Heat capacity at 300 K: theory against experiment

antifluorite Mg2Pb. In the lab it is 72.43 J/(mol K) (heat capacity, 300 K). Calculations give 74.73 J/(K mol Mg2Pb) with PET-OMAD-S (machine-learned potential) and 73.44 J/(K mol Mg2Pb) with GGA-PBEsol.

beta-PbO2 (P42/mnm). Experiment gives 64.6 J/(mol K) (heat capacity, β, tetragonal, 298 K), 64.64 J/(mol K) (heat capacity, 298 K) and 65 J/(mol K) (heat capacity, 298 K). Calculations give 61.8 J/(K mol PbO2) with r2SCAN meta-GGA.

CoTe2 (Pnnm). Experiment gives 75.24 J/(mol K) (heat capacity, 298.15 K, adiabatic-shield calorimetry). Calculations give 73.98 J/(K mol CoTe2) with GGA-PBEsol.

bcc Cr. Experiment gives 23.5 J/(mol K) (heat capacity, 273 to 373 K, mean over 0 to 100 C), 24 J/(mol K) (heat capacity, bcc, 293 K), 23.4 J/(mol K) (heat capacity, 298.15 K, evaluated compilation) and 22.6 J/(mol K) (heat capacity, 273 K). Calculations give 22.54 J/(K mol Cr) with GGA-PBEsol, 22.75 J/(K mol Cr) with GGA-PBE and 22.41 J/(K mol Cr) with r2SCAN meta-GGA.

ZrB12 (Fm-3m). In the lab it is 116 J/(mol K) (heat capacity, UB12 type). Calculations give 169 J/(K mol ZrB12) with r2SCAN meta-GGA.

Nb2AlC MAX phase (P63/mmc). Measurements give 86 J/(mol K) (heat capacity, ceramic, 298 K). Calculations give 82.4 J/(K mol Nb2AlC) with r2SCAN meta-GGA.

beta-brass (CuZn). Measurements give 49.2 J/(mol K) (heat capacity, 298 K). Calculations give 49.6 J/(K mol CuZn) with GGA-PBEsol, 50.52 J/(K mol CuZn) with GGA-PBE and 49.8 J/(K mol CuZn) with r2SCAN, quasi-harmonic to first order, at constant pressure, with the electrons' part, if any.

Na3As (P63/mmc). In the lab it is 97.769 J/(mol K) (heat capacity, single crystal, 298.15 K). Calculations give 98.24 J/(K mol Na3As) with PET-OMAD-S (machine-learned potential) and 99.16 J/(K mol Na3As) with GGA-PBEsol.

MnTiO3-I. Experiment gives 99.82 J/(mol K) (heat capacity, 298 K), 100.1 J/(mol K) (heat capacity, 298 K), 99.8 J/(mol K) (heat capacity, 298 K) and 23.63 cal/(mol K) (heat capacity, I, 290 K). Calculations give 97.5 J/(K mol MnTiO3) with r2SCAN+U, quasi-harmonic to first order, at constant pressure, with the electrons' part, if any, 98 J/(K mol MnTiO3) with r2SCAN, quasi-harmonic to first order, at constant pressure, with the electrons' part, if any and 97.5 J/(K mol MnTiO3) with r2SCAN+U.

YVO4 (I41/amd). In the lab it is 115 J/(mol K) (heat capacity, zircon, 298 K) and 104 J/(mol K) (heat capacity, single crystal, 300 K). Calculations give 111.8 J/(K mol YVO4) with GGA-PBEsol, 112.2 J/(K mol YVO4) with PET-OMAD-S (machine-learned potential) and 110.8 J/(K mol YVO4) with r2SCAN meta-GGA.

antifluorite Na2S (Fm-3m). Experiment gives 82.8 J/(mol K) (heat capacity, 298 K) and 82.89 J/(mol K) (heat capacity). Calculations give 72.03 J/(K mol Na2S) with DFT-LDA, 73.05 J/(K mol Na2S) with GGA-PBE and 72.63 J/(K mol Na2S) with GGA-PBEsol.

rock-salt ScN. Experiment gives 37.1 J/(mol K) (heat capacity, 298.15 K) and 37 J/(mol K) (heat capacity). Calculations give 38.1 J/(K mol ScN) with GGA-PBEsol, 37.96 J/(K mol ScN) with r2SCAN meta-GGA and 38.78 J/(K mol ScN) with GGA-PBE.